DFT results

| compound | space group | functional | result | lab value |
|---|---|---|---|---|
| monoclinic KNpO8V2 | C2/m, monoclinic | HSE06 | theoretical min. direct gap 2.88 eV | - |
| MgF2 | Pa-3 | HSE06 | theoretical min. direct gap 9.39 eV; theoretical band gap with SOC 9.38 eV | MgF2 (P42/mnm): band gap 12.4 eV (reflectance) |
| triclinic Cu2GeS3TeZn | P1, triclinic | HSE06 | theoretical min. direct gap 1.52 eV; theoretical band gap with SOC 1.47 eV | - |
| orthorhombic gallium arsenate (GaAsO4) | C2221, orthorhombic | HSE06 | theoretical min. direct gap 5.50 eV; theoretical band gap with SOC 5.50 eV; ρ_calc 3.64 g cm⁻³; formation energy with respect to competing phases -83 meV/atom | GaAsO4 (hexagonal, P3121): density 4.2 g/cm³ (calculated from X-ray cell) |
| triclinic Mn3Ni2O24P6W | P1, triclinic | r²SCAN+U | theoretical min. direct gap 0.30 eV; theoretical band gap with SOC 0.27 eV | - |
| monoclinic Na5NbO5 | C2/c, monoclinic | HSE06 | theoretical min. direct gap 4.18 eV; theoretical band gap with SOC 4.18 eV | - |
| tetragonal CsI2K | P4/nmm, tetragonal | HSE06 | theoretical min. direct gap 4.88 eV | - |
| B1 strontium selenide | - | HSE06 | theoretical min. direct gap 3.74 eV | smallest direct gap 4.47 eV (NaCl type, single crystal, 2 K, direct gap at X point) |